When hexagonal YPd3Ga2 (space group No. 194) is calculated with DFT-r2SCAN, the interband ε2 (0.5 eV) is 109, the interband ε2 (0.75 eV) is 51, the interband ε2 (1 eV) is 23, the interband ε2 (1.25 eV) is 15, the interband ε2 (1.5 eV) is 9.2 and the interband ε2 (2 eV) is 7.1.
We ran DFT-r2SCAN on monoclinic Y2NiIn (space group No. 11) and found that its volume is 23 Å³/atom.
We ran DFT-r2SCAN on monoclinic SrTaO2N (space group No. 9) and found that its powder d is 13.0 pm/V, its largest d with pump and harmonic polarised alike is 26.6 pm/V and its Miller ratio is 0.099 pm/V.
We ran r²SCAN+U+rVV10 on lanthanum orthoferrite (LaFeO3) and found that its largest atomic moment is 3.92 μB, its magnetisation is 0.00 T and its lead of parallel spins over the best other order is -246 meV per magnetic atom. In the lab, LaFeO3 (Pnma) shows an ordered moment of 4.6 μB (orthorhombic perovskite, for Fe) and a saturation magnetisation of 0.008294 T (weak ferromagnetism of canted antiferromagnet).
We ran DFT-r2SCAN on monoclinic Co3In2O8 (space group No. 12) and found that its net moment is 0.1 μB/atom.
We ran DFT-PBEsol on tetragonal YGaGe2 (space group No. 123) and found that its resistivity times mean free path, ρλ (in the basal plane) is 9.380 10⁻¹⁶ Ω m², its resistivity times mean free path, ρλ (along c) is 10.24 10⁻¹⁶ Ω m², its Poisson's ratio (Hill average) is 0.300, its longitudinal speed of sound in a polycrystal is 4.438 km/s, its transverse speed of sound in a polycrystal is 2.371 km/s and its elastic Debye temperature is 295.3 K.
When cubic Ni3Se4 (space group No. 227) (biaxial ε∥ = +0.5%, (001) plane) is calculated with DFT-PBEsol, the density of states within about 0.4 eV of the Fermi level is 0.632 states/eV per atom, the energy relative to the unstrained cell is 0.437 meV/atom and the mean in-plane stress, positive in tension is 0.781 GPa.
We ran DFT-HSE06 on SrRu2O6 (space group P-31m) and found that its largest atomic moment is 1.56 μB, its magnetisation is 0.00 T and its lead of parallel spins over the best other order is -127.9 meV per magnetic atom. In the lab, SrRu2O6 (P-31m) shows an ordered moment of 1.425 μB (for Ru, 7.5 K, neutron powder diffraction).
We ran r²SCAN+rVV10 on the cubic Na(110)/trigonal TiSe2(0001) interface, fit 2 and found that its work of separation is 1.25 J/m², its shortest distance across is 2.70 Å and its contact potential is -2.64 eV.
When monoclinic SrBiO2(NO3) (space group No. 8) is calculated with DFT-r2SCAN (remark: signs depend on the cell's orientation), the piezoelectric strain coefficient (d11) is -1.1 pC/N, the piezoelectric strain coefficient (d12) is 0.1 pC/N, the piezoelectric strain coefficient (d13) is 1.5 pC/N, the piezoelectric strain coefficient (d15) is -2.5 pC/N, the piezoelectric strain coefficient (d24) is 1.5 pC/N and the piezoelectric strain coefficient (d26) is -2.3 pC/N.
We ran DFT-HSE06 on Rh replacing Mo (RhMo) in 2H-MoS2 and found that its zero phonon line (electron capture at charge 0) is 0.74 eV, its relaxation energy (electron capture at charge 0) is 0.13 eV, its mean phonon energy (electron capture at charge 0) is 23 meV, its lower bound on the Huang Rhys factor (electron capture at charge 0) is 5.6, its classical barrier to nonradiative capture (electron capture at charge 0) is 0.70 eV and its emission peak if radiative (electron capture at charge 0) is 0.61 eV.
We ran DFT-r2SCAN on monoclinic Na3ReO4(OH)2 (space group No. 11) and found that its field gradient Vzz (Re) is -42.5 ×10²¹ V/m², its field gradient's asymmetry (Re) is 0.08, its quadrupole coupling size (Re) is 1993 MHz, its highest NQR line (Re) is 597 MHz, its field gradient Vzz (H) is 3.95 ×10²¹ V/m² and its field gradient's asymmetry (H) is 0.03.